| Crystal | System | Theory | Calculated direct gap E<sub>g</sub>^dir [eV] | experimental value |
|---|---|---|---|---|
| tetragonal thallium monoselenide | r2SCAN+rVV10 optimized structure | G0W0@r2SCAN | 1.36 | smallest direct gap 0.99 eV (in the basal plane, polarised optical measurement) |